Calculated properties

Compound, Symmetry, Method, Volume [Å³ per atom], experiment
orthorhombic CuF₂O₂Sr₂, Cmce, r2SCAN, 14.2, -
monoclinic F₂LiO₂V, P2₁/c, r2SCAN+U, 10.3, -
hexagonal Ge₃Ni₂SiY₃, P6̄2m, r2SCAN, 19.1, -
orthorhombic C₂Cr₄Pr₃Si₆, Cmmm, PBE, 15.7, -
cubic As₃Ga₄Sb, P4̄3m, GFN1-xTB (tight binding), 25.3, -
trigonal GeSb₄Te₄, P3̄m1, r2SCAN+rVV10, 30.9, -
orthorhombic HgO, Pnma, PBE, 18.7, volume 16.07 Å³/atom (diffraction)
Zr2Ga, I4/mcm, r2SCAN, 20.3, volume 20.39 Å³/atom (diffraction)
δ′-LiAl3, Pm-3m, PBEsol, 16.0, -
cubic F₆NaP, Fm3̄m, PBE0, 15.1, volume 13.79 Å³/atom (diffraction)
orthorhombic AgAuTe, C222, r2SCAN+rVV10, 25.3, -
CaScNi3Si4, Cmcm, r2SCAN, 14.9, -
orthorhombic IrTaZn, Cmcm, PBEsol, 15.4, -
cubic AuCu₃Sc₄, Im3̄m, AM05, 17.1, -
monoclinic BrClPd, P2₁, r2SCAN+rVV10, 23.6, -
tetragonal CN₂NbZr₂, I4mm, MACE-MPA-0 (machine-learned potential), 12.1, -